Computed values

## (0001) Ca4Al3Si3 surface in P-3m1, trigonal, terminated at a different atomic plane
r2SCAN results
work function: 3.12 eV

## LaNi2B2C (lanthanum nickel borocarbide) in I4/mmm, tetragonal
r2SCAN results
electrical resistivity at 300 K: 16.9 micro-ohm cm

## beta-silicon nitride, neutral N vacancy (V(N)) (site 2 of 2), supercell of 28 atoms
PBE results
mean radial displacement of the defect's first coordination shell (positive outward): -0.080 Å
largest host-atom relaxation distance: 0.082 Å

## TbTaB4 in P6/mmm, hexagonal
PBE results
density ρ: 10.15 g/cc
D(E_F): 0.14 per eV per atom

## EuF2 (europium(II) fluoride) in Fm-3m, cubic
r2SCAN results
density ρ: 6.44 g/cc
energy relative to the most stable decomposition products: -79 meV/atom
cohesive energy (E_coh): 5.40 eV atom⁻¹
observed: density = 6.495 g/cm³ (cubic)

## Ca2CuO3 (dicalcium cuprate) in Pmmm, orthorhombic
r2SCAN results
maximum local magnetic moment: 0.48 μB
μ_0M: 0.00 T
E(lowest non-FM order) − E(FM): -85 meV per magnetic atom
observed: Ca2CuO3 (phase not stated): ordered moment = 0.09 μB (for Cu, very low temperature)

## Tl4SrV2O8 in C2, monoclinic
r2SCAN+rVV10 results
volume: 17.5 Å³/atom

## TlBa2PaO6 in P21/c
r2SCAN results
enthalpy of formation: -2.87 eV atom⁻¹

## AgMo3 in P4/mmm, tetragonal
PET-OMat-S (machine-learned potential) results
B_0: 160 GPa

## GdCo3B in Pm-3m, cubic
r2SCAN results
density ρ: 9.28 g/cc
energy relative to the most stable decomposition products: 156 meV/atom
cohesive energy (E_coh): 5.00 eV atom⁻¹
D(E_F): 0.47 per eV per atom

## α-Sn in Fd-3m, at 2 GPa
PBEsol results
volume: 33.5 Å³/atom
observed: Sn (Fd-3m) at ambient pressure: volume = 34.19 Å³/atom (diffraction)

## In2PAs in R-3m, rhombohedral
PBEsol results
N(E) within ~0.2 eV of E_F: 0.530 states/eV per atom
average Fermi velocity: 7.139 10⁵ m/s
Voigt–Reuss–Hill shear modulus: 32.28 GPa
Young's modulus (Voigt–Reuss–Hill average): 85.06 GPa
stiffness matrix element C11: 119.4 GPa
stiffness matrix element C12: 51.48 GPa

## HfTi2N2O in I4mm, (110) surface, 4.3 Å film
PBEsol results
⟨d_NN⟩: 2.097 Å
film thickness (nucleus to nucleus): 2.473 Å
shortest interatomic distance: 2.045 Å

## Ga2AlN3 in I-4m2, tetragonal, ε_biax = -0.5% in the (001) plane
PBEsol results
volume: 11.0 Å³/atom

## half-Heusler LiMgP in F-43m, cubic
SCAN results
volume: 17.7 Å³/atom

## Hf2ZrTi2S10 in C2, sheet, 2 layers
PBE+D3(BJ) results
cleavage energy E_cl: 0.46 J/m2

## Li2Ag2GeS4 in Ibam, orthorhombic
the learned potential PET-MAD, at its own relaxed structure and not DFT's results
average atomic volume calculated with a machine-learning force field (MLFF): 26.55 Å³/atom
MLIP formation energy: -0.658 eV atom⁻¹
energy relative to competing phases (MLIP): 79 meV/atom

## Ni(OH)F in Pmn21, orthorhombic
PBE+U results
density ρ: 4.32 g/cc

## AlBP2 in P3m1, trigonal, ε_biax = +1% in the (11-20) plane, all other strains zero
LDA results
remark: doubtful: the gap is so narrow that the bands may be inverted
electron band mass: 0.28 m_0

## LiSrSb in P-62m
LDA results
density ρ: 4.55 g/cc

## B1 indium nitride
r2SCAN results
density ρ: 8.482 g/cc
⟨d_NN⟩: 2.328 Å
unit-cell edge length a: 4.655 Å
mean nearest-neighbour (NN) distance of indium for a coordination number of 6: 2.328 Å
observed: InN (wurtzite, P63mc): density = 6.78 g/cm³

## LuSnGe in Cmcm, orthorhombic
PBEsol results
electrical resistivity of a square nanowire 8 nm wide at 300 K: 21.7 micro-ohm cm

## CsAuF6 (cesium hexafluoroaurate) in P3m1, trigonal
r2SCAN results
self-trapping energy E_ST of a hole: 0.75 eV
depth of the in-gap state of the self-trapped hole: 1.88 eV

## Zr2SnPtS8 in C2/m, monoclinic, 2D sheet, number of layers: 2
r2SCAN+D3(BJ) results
cleavage energy E_cl: 0.32 J/m2